Simulation summary

We ran MACE-MPA-0 (machine-learned potential) on a neutral Cu-on-Fe antisite defect in FePtPdCu [No. 119] (32-atom simulation cell, with respect to the elemental phases) and found that its defect formation energy is 0.29 eV.

When RuIn₂ [No. 140] (same cell size and shape as RuSn₂) is calculated with r2SCAN meta-GGA, the bulk modulus B is 73 GPa.

When BaSiO₃ [No. 14] is calculated with r2SCAN meta-GGA, the shear elastic modulus is 35 GPa and the Young's modulus is 90 GPa.

We ran BEEF-vdW on the (0001) surface of CoCu6 [R-3m] (14.4 Å film) and found that its vacuum work function is 4.99 eV.

When RhPd₂In₃ [No. 123] is calculated with r2SCAN meta-GGA, the bulk modulus is 144 GPa.

We ran r²SCAN+rVV10 with HSE06 band edges on OsAl₂ (101) [I4/mmm]/HfSiO₄ (101) [I4₁/amd] and found that its valence band offset (OsAl₂ relative to HfSiO₄) is 4.46 eV and its conduction band offset (OsAl₂ relative to HfSiO₄) is -1.79 eV.

When CaZrO3 [R3c] is calculated with GGA-PBEsol, the lowest optical-branch frequency at the BZ center (negative for an imaginary mode) is 176.4 cm-1, the ε∞ (isotropic average) is 4.526, the mean phonon thermal conductivity κph at a temperature of 300 K is 8.127 W/mK, the lattice thermal conductivity perpendicular to the c axis at room temperature is 8.220 W/mK, the lattice thermal conductivity κL along c at room temperature is 7.943 W/mK and the direction-averaged lattice contribution to the thermal conductivity at room temperature with every element isotopically pure is 8.193 W/mK. In the lab, CaZrO3 (Pnma) shows a thermal conductivity of 4.6 W/(m K) (commercial dielectric ceramic grade).

We ran r²SCAN+rVV10 on amorphous 70.1HfO₂-29.9La₂O₃ (mol%) (remark: a learned potential made the glass; this method failed its lab check; its conductivities tend to be low) and found that its κAF(300 K) is 0.752 W/mK and its heat diffusivity at room temperature is 0.328 mm²/s.

We ran BEEF-vdW on P on the As site in ordered CoAs₀.₂₅Sb₀.₇₅ [No. 25] (1 out of 4) and found that its near-Fermi-level density of states (DOS, window half-width ≈ 0.4 eV) is 0.701 states/eV per atom.

We ran r2SCAN meta-GGA on Pb₂(BO₃)F [No. 176] and found that its √⟨u_c²⟩ of Pb at 298 K is 0.104 Å, its rms displacement of Pb perpendicular to c at 298 K is 0.113 Å, its √⟨u_c²⟩ of B at 298 K is 0.104 Å, its rms displacement of B perpendicular to c at 298 K is 0.104 Å, its √⟨u_c²⟩ of O at 298 K is 0.119 Å and its rms displacement of O perpendicular to c at 298 K is 0.129 Å.

We ran GGA-PBEsol on MgLiVO₄ [No. 63] (at 5 GPa) and found that its V/N is 10.2 Å3/atom. Experimentally, MgLiVO4 (Cmcm) at ambient pressure has a volume of 10.80 Å³/atom (293 K, diffraction).

We ran r²SCAN+rVV10 on In₂GeTe₆ [No. 15] and found that its elastic constant C11 is 60.4 GPa, its elastic constant C12 is 18.9 GPa, its elastic constant C13 is 13.8 GPa, its elastic constant C22 is 26.7 GPa, its elastic constant C23 is 9.1 GPa and its elastic constant C33 is 16.3 GPa.